Calculated properties

[HSEsol] cubic perovskite thallium manganese trichloride: site-resolved spin magnetic moment of Mn = 4.41 μB [experimental value: TlMnCl3 (phase not stated): ordered moment = 4.7 μB (for Mn, 4.2 K, neutron diffraction)]
[DFT-r2SCAN] SrLaMg4Pt2 (Amm2): Vzz(Sr) = 5.38 ×10²¹ V/m², asymmetry parameter η of the Sr EFG tensor = 0.94, abs(CQ) for Sr = 39.6 MHz, highest nuclear quadrupole resonance frequency of strontium = 6.11 MHz, Vzz(La) = 8.62 ×10²¹ V/m², asymmetry parameter η of the La EFG tensor = 0.36
[DFT-r2SCAN] orthorhombic PtRuFeNb (Pmmm, #47): imaginary dielectric function ε2 (interband only) at 0.5 eV = 28, imaginary dielectric function ε2 (interband only) at 0.75 eV = 28, imaginary dielectric function ε2 (interband only) at 1 eV = 31, imaginary dielectric function ε2 (interband only) at 1.25 eV = 33, imaginary dielectric function ε2 (interband only) at 1.5 eV = 38, imaginary dielectric function ε2 (interband only) at 2 eV = 41
[HSE06+BSE] SO3 (P21/c), -2% uniaxial strain along [001]: Eb^exc of the direct-exciton ground state = 2.164 eV, lowest bright exciton energy = 5.858 eV, index of refraction at 589 nm (excitons included) = 1.709
[DFT-r2SCAN] rhombohedral GaZnAu6Ba2 (R-3m, #166): reflectivity at 450 nm = 58 %, reflectivity at 550 nm = 55 %, reflectivity at 633 nm = 57 %, reflectivity at 650 nm = 58 %
[r²SCAN+rVV10] polar orthorhombic hafnia-type HfO2(100)–Rh(001) interface (remark: this method failed a lab check: a work of adhesion's change between two substrates): work of separation W_sep = 1.88 J/m^2, work of adhesion (limited to the metal's work of cohesion) = 1.88 J/m^2, equilibrium contact angle = 113 deg
[r²SCAN with HSE06 band edges] monoclinic GeTe2O6 (P2_1/c, #14), point defect V_Te, under the most favorable growth conditions for the defect: midgap formation energy = 4.85 eV
[DFT-r2SCAN] tetragonal FeGdSi (P4/nmm, #129): incompressibility = 84 GPa
[DFT-r2SCAN] NbRh4Zn3 (P4/mmm): N(EF) = 0.24 per eV per atom
[DFT (LDA)] TaPtSe4 (P2/m), at 2 GPa: N(E) within ~0.2 eV of EF = 0.536 states/eV per atom
[DFT-r2SCAN] monoclinic K3MoO7P (C2/m, #12): electronic contribution to the dielectric constant = 2.70, ε_ionic = 4.92, index of refraction = 1.64, birefringence Δn = 0.043, optical reflectivity at photon energies below Eg = 0.059, electronic dipole polarizability = 15.9 Å³ per formula unit
[HSE06 + SOC] monoclinic SnI2 (tin diiodide) (C2/m, #12), p-type conduction: maximum power factor divided by relaxation time at 300 K = 7.1 ×10¹⁰ W/(m K² s), maximum power factor divided by relaxation time at 600 K = 16 ×10¹⁰ W/(m K² s), maximum power factor divided by relaxation time at 900 K = 19 ×10¹⁰ W/(m K² s)
[DFT-r2SCAN] ilmenite-type magnesium metagermanate (R-3, #148): orientationally averaged coefficient of linear thermal expansion αL at 300 K from fully quasiharmonic r²SCAN calculations = 7.5 10⁻⁶/K, fraction of the positive contribution to thermal expansion canceled by modes with negative Grüneisen parameters at 300 K (r2SCAN) = 0.00 % [experimental value: linear thermal expansion coefficient = 7.77 10⁻⁶/K (333 K, X-ray powder diffraction)]
[r²SCAN+rVV10] rhombohedral ordered Zr0.25Ti0.75Te2 (R-3m, #166): D(EF) with spin-orbit interaction = 0.37 per eV per atom
[PBEsol+DMFT] SrNi6P2 (P4/mmm): largest long-lived d-shell local moment in the paramagnetic state = 0.438 μB, largest equal-time local magnetic moment of any d shell = 1.047 μB
[r²SCAN+rVV10 shifted to the HSE06 gap] triclinic C13H28N2O13 (P1, #1): direct absorption onset at α = 1 μm⁻¹ = 7.35 eV, calculated absorption edge offset above Eg = 0.38 eV, direct absorption onset at α = 10 μm⁻¹ = 7.53 eV, 589 nm absorption coefficient due to k-conserving transitions = 0.00 per μm, limiting efficiency of a 0.5-micrometre-thick solar cell based on the direct absorption spectrum = 0.0 %